Computed values

KNaO (space group P4/nmm) | r²SCAN | ΔH$_{f}$ -1.3 eV/atom
Pr2MgAu5Hg2 (space group R-3m) | a learned potential, quasi-harmonic to first order, on a structure that the potential relaxed and DFT didn't | direction-averaged linear CTE at 300 K (MLIP) 17.1 10⁻⁶/K | Grüneisen parameter γ at 300 K (MLIP) 2.58 | MLIP-predicted isochoric thermal pressure coefficient at 300 K 4.92 MPa/K | lattice thermal expansion coefficient (1/a)(da/dT) at 300 K with an ML potential 20.2 10⁻⁶/K | α$_{b}$ (300 K, MLIP) 20.2 10⁻⁶/K | MLIP-predicted c-axis CTE at 300 K 10.9 10⁻⁶/K
Li$_{3}$Ga (space group Pm$\bar{3}$m) | PBE | density 2.26 g/cm³ | energy above the convex hull of competing phases 63 meV/atom | cohesive energy 2.03 eV/atom | DOS at E$_{F}$ 0.44 per eV per atom
CeTh2O4Se2 (space group I4/mmm) | r²SCAN | ΔH$_{f}$ -3.4 eV/atom
CaLaRu$_{4}$Si$_{4}$ (space group P4/mmm) | PBEsol, quasi-harmonic to first order | average linear thermal expansion coefficient at 300 K (PBEsol) 7.2 10⁻⁶/K | DFT-PBEsol average linear TEC in the range 300–1000 K 7.8 10⁻⁶/K | Grüneisen γ (PBEsol, 300 K) 1.26 | thermal pressure coefficient αK_T at 300 K (PBEsol) 2.74 MPa/K
Cs$_{2}$LiScF$_{6}$ (space group Fm$\bar{3}$m) | r²SCAN | ΔH$_{f}$ -3.6 eV/atom
MoSSe (space group P$\bar{6}$m2), under biaxial strain of +1.6% in the (0001) plane, other dimensions fixed | PBE+D3(BJ) | calculated lowest direct bandgap 0.700 eV
SrLa3Sb2 (space group P4/nmm) | PBE | calculated band gap 0.0 eV
Tl$_{2}$WO$_{3}$(TeO$_{3}$) (space group R3m) | r²SCAN | ΔH$_{f}$ -1.5 eV/atom
ZrSnCl$_{6}$ (space group P31c) | HSE06 | calculated lowest direct bandgap 3.87 eV
Mo, ε_[111] = +2%, uniaxial | revPBE | volume 16 A^3/atom; vs lab value: unstrained Mo (Im-3m): volume = 15.58 Å³/atom (diffraction)
BaAg$_{2}$Sn$_{2}$ (space group I4/mmm) | r²SCAN | density 7.25 g/cm³ | energy above the convex hull of competing phases -13 meV/atom | cohesive energy 3.29 eV/atom | DOS at E$_{F}$ 0.35 per eV per atom; vs lab value: density = 7.47 g/cm³ (ThCr2Si2 type, X-ray density, X-ray diffraction)
NbSe$_{2}$, 2D slab | r²SCAN | lowest zone-center optical phonon frequency (negative if imaginary) 128.2 cm^-1
B2 ScAg (space group Pm$\bar{3}$m) | PBEsol | density of electronic states g(E) within roughly 0.2 eV on either side of the Fermi level 0.826 states/eV per atom | Fermi-surface average of v$_{F}$ 4.466 10⁵ m/s | G$_{VRH}$ 34.62 GPa | Young's modulus E in the Hill approximation 92.31 GPa | C$_{11}$ 119.5 GPa | C$_{12}$ 78.39 GPa
MoZrSe$_{4}$ (space group P$\bar{6}$m2), (0001) biaxial strain, ε = +2% | LDA | calculated band gap 0.0 eV
tetragonal rutile SnO$_{2}$, (001) biaxial strain, ε = -1% | CHGNet 0.3.0 (machine-learned potential) | strain energy E$_{s}$ 1.750 meV/atom | avg. in-plane stress (+ = tension) -2.258 GPa